Calculated properties

Within DFT-r2SCAN, Zr$_3$Rb$_2$OF$_{12}$ (space group R-3m) is found to have a heat capacity at constant volume (50 K) of 77 J/(mol K), a heat capacity at constant volume (100 K) of 184 J/(mol K), a heat capacity at constant volume (200 K) of 319 J/(mol K), a heat capacity at constant volume (298 K) of 376 J/(mol K), a heat capacity at constant volume (600 K) of 428 J/(mol K) and a heat capacity at constant volume (1000 K) of 441 J/(mol K).

Bi3OTe3 (space group P63/m) was studied in r2SCAN+rVV10, harmonic, where its maximum phonon frequency (r2SCAN) equals 434 cm^-1, its r2SCAN phonon entropy S$_{ph}$(298 K) equals 333.9 J/(mol K), its phonon ω$_{min}$ (r2SCAN, negative if imaginary, else 0) equals 0 cm^-1, its centroid of the Te-projected phonon DOS calculated with r2SCAN equals 82 cm^-1 and its ⟨F⟩_Te (r²SCAN) equals 58 N/m.

calcium hydroxide-II (Ca(OH)2) was studied in DFT-r2SCAN, where its phonon entropy at 50 K equals 3.0 J/(mol K), its phonon entropy at 100 K equals 15.5 J/(mol K), its phonon entropy at 200 K equals 47.5 J/(mol K), its phonon entropy at 298 K equals 75.0 J/(mol K), its phonon entropy at 600 K equals 137.0 J/(mol K) and its phonon entropy at 1000 K equals 189.0 J/(mol K). Experimentally, Ca(OH)2 (portlandite, P-3m1) has a standard entropy of 83.4 J/(mol K) (298.15 K).

SnTi$_5$ (space group Cmmm) was studied in PBEsol+DMFT, where its linear specific heat coefficient γ equals 17.238 mJ/(mol K²).

Within r2SCAN, harmonic, SnMgO$_2$F$_2$ (space group Pmmm) is found to have a r2SCAN phonon entropy S$_{ph}$(298 K) of 112.2 J/(mol K), a highest optical phonon frequency at the Gamma point calculated with r2SCAN without LO/TO splitting of 794 cm^-1, a phonon ω$_{min}$ (r2SCAN, negative if imaginary, else 0) of 0 cm^-1, a softest optical mode frequency at the Γ point (r2SCAN, negative for an unstable mode) of 40 cm^-1, a mean vibrational frequency from the r²SCAN functional of 350 cm^-1 and a zero-point energy E$_{ZP}$ from r2SCAN phonons of 65.0 meV per atom.

MgLu$_4$Ge$_4$ (space group Pnma) was studied in r2SCAN, harmonic, where its r2SCAN phonon entropy S$_{ph}$(298 K) equals 343.8 J/(mol K), its highest optical phonon frequency at the Gamma point calculated with r2SCAN without LO/TO splitting equals 290 cm^-1, its phonon ω$_{min}$ (r2SCAN, negative if imaginary, else 0) equals 0 cm^-1, its softest optical mode frequency at the Γ point (r2SCAN, negative for an unstable mode) equals 46 cm^-1, its mean vibrational frequency from the r²SCAN functional equals 137 cm^-1 and its zero-point energy E$_{ZP}$ from r2SCAN phonons equals 25.5 meV per atom.

GaPtRuMg (space group Pmmm) was studied in DFT-r2SCAN, where its ΔE$_{hull}$ equals 75 meV per atom, its cohesive energy equals 4.68 eV atom⁻¹, its Fermi-level density of states equals 0.31 per eV per atom, its γ$_{band}$ equals 2.92 mJ/(mol K²), its crystallographic density D$_x$ equals 11.25 g/cm³ and its SOC-corrected formation energy equals -0.526 eV atom⁻¹.

BaSi4O9 (space group P-6c2) was studied in DFT-r2SCAN, where its phonon entropy at 50 K equals 14 J/(mol K), its phonon entropy at 100 K equals 49 J/(mol K), its phonon entropy at 200 K equals 129 J/(mol K), its phonon entropy at 298 K equals 203 J/(mol K), its phonon entropy at 600 K equals 385 J/(mol K) and its phonon entropy at 1000 K equals 546 J/(mol K).

Sc$_4$SeS$_2$ (space group R-3m) was studied in DFT-r2SCAN, where its phonon entropy at 50 K equals 11.9 J/(mol K), its phonon entropy at 100 K equals 52.5 J/(mol K), its phonon entropy at 200 K equals 134.4 J/(mol K), its phonon entropy at 298 K equals 194.6 J/(mol K), its phonon entropy at 600 K equals 310.8 J/(mol K) and its phonon entropy at 1000 K equals 398.3 J/(mol K).

hexagonal titanium diboride (TiB2) was studied in DFT-r2SCAN, where its phonon entropy at 50 K equals 0.3 J/(mol K), its phonon entropy at 100 K equals 2.4 J/(mol K), its phonon entropy at 200 K equals 13.5 J/(mol K), its phonon entropy at 298 K equals 27.6 J/(mol K), its phonon entropy at 600 K equals 65.7 J/(mol K) and its phonon entropy at 1000 K equals 100.2 J/(mol K). Experiment gives it a standard entropy of 28.5 J/(mol K) (hexagonal, 298 K).

Within r2SCAN, harmonic, SnIrTa (space group P4$_2$/mmc) is found to have a r2SCAN ratio of the top to the bottom of the first phonon gap (1 if gapless) of 1, a zero-point energy E$_{ZP}$ from r2SCAN phonons of 28.4 meV per atom and a r2SCAN phonon entropy S$_{ph}$(298 K) of 103.8 J/(mol K).

Within DFT-r2SCAN, NbCd3 (space group Pm-3m) is found to have a ΔE$_{hull}$ of 105 meV per atom, a cohesive energy of 2.31 eV atom⁻¹, a Fermi-level density of states of 0.40 per eV per atom, a γ$_{band}$ of 3.80 mJ/(mol K²) and a crystallographic density D$_x$ of 9.16 g/cm³.

Within DFT-r2SCAN, GaTi$_3$CN (space group P-3m1) is found to have a ΔE$_{hull}$ of 14 meV per atom, a cohesive energy of 6.10 eV atom⁻¹, a Fermi-level density of states of 0.43 per eV per atom, a γ$_{band}$ of 6.06 mJ/(mol K²) and a crystallographic density D$_x$ of 5.46 g/cm³.

Within DFT-r2SCAN, La6Ni6P17 (space group I-43m) is found to have a ΔE$_{hull}$ of 0.0 meV per atom, a cohesive energy of 4.80 eV atom⁻¹, a Fermi-level density of states of 0.21 per eV per atom, a γ$_{band}$ of 14.8 mJ/(mol K²) and a crystallographic density D$_x$ of 5.37 g/cm³. In experiments on it, the Sommerfeld coefficient is 45 mJ/(mol K²) (polycrystal, adiabatic calorimetry).

Rh$_3$Co (space group Imm2) was studied in DFT-r2SCAN, where its ΔE$_{hull}$ equals 28 meV per atom, its cohesive energy equals 5.25 eV atom⁻¹, its Fermi-level density of states equals 1.03 per eV per atom, its γ$_{band}$ equals 9.68 mJ/(mol K²) and its crystallographic density D$_x$ equals 11.53 g/cm³.

Within DFT-r2SCAN, ordered Mg$_3$In$_{0.8}$Al$_{0.2}$ (space group P4/mmm) is found to have a ΔE$_{hull}$ of 7 meV per atom, a cohesive energy of 2.03 eV atom⁻¹, a Fermi-level density of states of 0.39 per eV per atom, a γ$_{band}$ of 3.68 mJ/(mol K²) and a crystallographic density D$_x$ of 3.23 g/cm³.

Within DFT-r2SCAN, ZrPS (space group P4/nmm) is found to have a ΔE$_{hull}$ of 67 meV per atom, a cohesive energy of 5.42 eV atom⁻¹, a Fermi-level density of states of 0.32 per eV per atom, a γ$_{band}$ of 2.22 mJ/(mol K²) and a crystallographic density D$_x$ of 5.01 g/cm³.

Mo$_2$LaB$_2$N (space group I4/mmm) was studied in PBEsol+DMFT, where its linear specific heat coefficient γ equals 5.250 mJ/(mol K²).

Within r2SCAN+rVV10, harmonic, at constant volume, Sc$_3$AsTe$_2$ (space group R-3m) is found to have a r2SCAN harmonic phonon heat capacity at 298 K of 141.0 J/(mol K).

Nb2Ni3Pt3 (space group R32) was studied in DFT-r2SCAN, where its ΔE$_{hull}$ equals 94 meV per atom, its cohesive energy equals 5.95 eV atom⁻¹, its Fermi-level density of states equals 0.62 per eV per atom, its γ$_{band}$ equals 11.76 mJ/(mol K²), its crystallographic density D$_x$ equals 13.89 g/cm³ and its SOC-corrected formation energy equals -0.458 eV atom⁻¹.

Sb$_2$Te$_3$ (antimony telluride) (space group P-3m1) was studied in r2SCAN+rVV10, where its heat capacity at constant volume (50 K) equals 74.5 J/(mol K), its heat capacity at constant volume (100 K) equals 107.5 J/(mol K), its heat capacity at constant volume (200 K) equals 120.0 J/(mol K), its heat capacity at constant volume (298 K) equals 122.5 J/(mol K), its heat capacity at constant volume (600 K) equals 124.0 J/(mol K) and its heat capacity at constant volume (1000 K) equals 124.5 J/(mol K). Experimentally, Sb2Te3 (R-3m) has a heat capacity of 120 J/(mol K) (single crystal, 300 K, relaxation calorimetry).

Within DFT-r2SCAN, Zn$_2$V$_8$C$_3$N$_3$ (space group P-3m1) is found to have a ΔE$_{hull}$ of 75 meV per atom, a cohesive energy of 5.60 eV atom⁻¹, a Fermi-level density of states of 0.38 per eV per atom, a γ$_{band}$ of 14.2 mJ/(mol K²) and a crystallographic density D$_x$ of 6.17 g/cm³.

Within DFT-r2SCAN, PdMgSr (space group P-62m) is found to have a ΔE$_{hull}$ of 19 meV per atom, a cohesive energy of 3.05 eV atom⁻¹, a Fermi-level density of states of 0.36 per eV per atom, a γ$_{band}$ of 2.58 mJ/(mol K²) and a crystallographic density D$_x$ of 4.85 g/cm³.

Within r2SCAN+rVV10, amorphous Te$_{50}$S$_{45}$Si$_5$ (remark: a learned potential made the glass) is found to have a vibrational contribution to the entropy at 300 K of 4.93 k_B per atom and a zero-point energy (ZPE) of 30.3 meV per atom.

Pd8SiSb2 (space group C2/m) was studied in DFT-r2SCAN, where its ΔE$_{hull}$ equals 38 meV per atom, its cohesive energy equals 4.34 eV atom⁻¹, its Fermi-level density of states equals 0.29 per eV per atom, its γ$_{band}$ equals 7.4 mJ/(mol K²), its crystallographic density D$_x$ equals 10.51 g/cm³ and its SOC-corrected formation energy equals -0.465 eV atom⁻¹.

Zn$_6$Au$_{12}$Ge (space group R-3) was studied in DFT-r2SCAN, where its ΔE$_{hull}$ equals 61 meV per atom, its cohesive energy equals 2.94 eV atom⁻¹, its Fermi-level density of states equals 0.26 per eV per atom, its γ$_{band}$ equals 11.8 mJ/(mol K²), its crystallographic density D$_x$ equals 14.96 g/cm³ and its SOC-corrected formation energy equals -0.113 eV atom⁻¹.

Within DFT-r2SCAN, TaCoRh (space group P63/mmc) is found to have a ΔE$_{hull}$ of 50 meV per atom, a cohesive energy of 6.38 eV atom⁻¹, a Fermi-level density of states of 0.48 per eV per atom, a γ$_{band}$ of 3.42 mJ/(mol K²), a crystallographic density D$_x$ of 13.79 g/cm³ and a SOC-corrected formation energy of -0.340 eV atom⁻¹.

Within DFT-r2SCAN, LiHoSn (space group P63mc) (remark: 4f levels left out) is found to have a ΔE$_{hull}$ of 0.0 meV per atom, a Fermi-level density of states of 0.18 per eV per atom, a γ$_{band}$ of 1.23 mJ/(mol K²), a crystallographic density D$_x$ of 7.08 g/cm³ and a SOC-corrected formation energy of -0.743 eV atom⁻¹.

Within PBEsol+DMFT, VTiGe (space group I4/mmm) is found to have a linear specific heat coefficient γ of 4.932 mJ/(mol K²).

Sr2Au3InAl4 (space group P-4m2) was studied in DFT-r2SCAN, where its ΔE$_{hull}$ equals 28 meV per atom, its cohesive energy equals 3.68 eV atom⁻¹, its Fermi-level density of states equals 0.42 per eV per atom, its γ$_{band}$ equals 9.9 mJ/(mol K²), its crystallographic density D$_x$ equals 7.51 g/cm³ and its SOC-corrected formation energy equals -0.644 eV atom⁻¹.

Within DFT-r2SCAN, K$_2$SiO$_2$N$_2$H$_4$ (space group P2$_1$/c) is found to have a phonon entropy at 50 K of 18 J/(mol K), a phonon entropy at 100 K of 58 J/(mol K), a phonon entropy at 200 K of 129 J/(mol K), a phonon entropy at 298 K of 185 J/(mol K), a phonon entropy at 600 K of 311 J/(mol K) and a phonon entropy at 1000 K of 424 J/(mol K).

glauberite (sodium calcium sulfate) (Na2Ca(SO4)2) was studied in DFT-r2SCAN, where its phonon entropy at 50 K equals 22 J/(mol K), its phonon entropy at 100 K equals 81 J/(mol K), its phonon entropy at 200 K equals 183 J/(mol K), its phonon entropy at 298 K equals 264 J/(mol K), its phonon entropy at 600 K equals 442 J/(mol K) and its phonon entropy at 1000 K equals 593 J/(mol K).